Calculated properties

When CsInSiF$_{6}$ (space group P3m1, trigonal) is calculated with HSE, the calculated energy gap is 5.29 eV.
We ran r2SCAN+rVV10 on Ta$_{2}$S (space group P4/nmm, tetragonal) and found that its density is 12.90 g cm⁻³, its signed distance to the hull of all other phases (positive above) is 50 meV/atom, its atomisation energy per atom is 7.28 eV per atom and its density of states at the Fermi level is 0.61 per eV per atom.
When SnSiO$_{4}$ (space group P2$_{1}$, monoclinic) (6 GPa) is calculated with WC, the calculated minimum direct band gap is 2.538 eV.
In experiments on BaCuSF (P4/nmm), the band gap is 3.2 eV (P4/nmm, 298 K, bulk, undoped). We ran HSE06+D3(BJ) on BaCuSF (space group P4/nmm, tetragonal) and found that its calculated energy gap is 2.74 eV.
When W$_{2}$BSi (space group P$\bar{6}$m2, hexagonal) (constrained to the W$_{2}$CSi lattice) is calculated with GGA-PBEsol, the mean distance to the closest neighbouring atom is 2.295 Å and the average B-site bond length (6 nearest neighbors) is 2.222 Å.
When β-Sn (biaxial ε$_{∥}$ = +3%, (001) plane) is calculated with GGA-PBEsol, the resistivity–mean free path product in the basal plane is 7.577 10⁻¹⁶ Ω m², the ρ$_{0}$ × λ (∥ c) is 9.126 10⁻¹⁶ Ω m², the energy difference ΔE with respect to the unstrained lattice is 15.42 meV/atom and the average in-plane normal stress (+ tensile, − compressive) is 2.947 GPa.
In the lab, SrBiS2F (P4/nmm) shows an optical gap of 1.07 eV (at an unstated temperature, by optical absorption, on a powder). When a freestanding sheet of SrBiS$_{2}$F (space group P4/nmm, tetragonal) (2-layer-thick film) is calculated with HSE06@PBE (remark: doubtful: the k-points may have missed a band edge, or a crossing of bands), the calculated minimum direct band gap is 1.122 eV.
When Fe$_{3}$SbAs$_{2}$O$_{12}$ (space group P2$_{1}$/c, monoclinic) is calculated with r2SCAN+U, the formation enthalpy is -1.56 eV per atom.
We ran PET-MAD-S 1.6+D3(BJ) (machine-learned potential) on a freestanding sheet of InTe (space group R3m, rhombohedral) (3-layer-thick film) and found that its cleaving energy is 0.30 J m-2.
We ran PBE+D3(BJ) on HfZrSi$_{2}$O$_{8}$ (space group C2/m, monoclinic) and found that its G$_{VRH}$ is 41.33 GPa, its modulus of elasticity (Hill average) is 102.7 GPa and its Poisson's ratio ν$_{H}$ in the Hill approximation is 0.242.
Experiment gives CuAlTe2 (I-42d) a band gap of 2.06 eV (chalcopyrite, 300 K). When chalcopyrite CuAlTe$_{2}$ is calculated with HSE, the calculated energy gap is 2.20 eV.
When HfPtSi (space group Pnma) is calculated with LDA, the formation enthalpy is -1.16 eV per atom.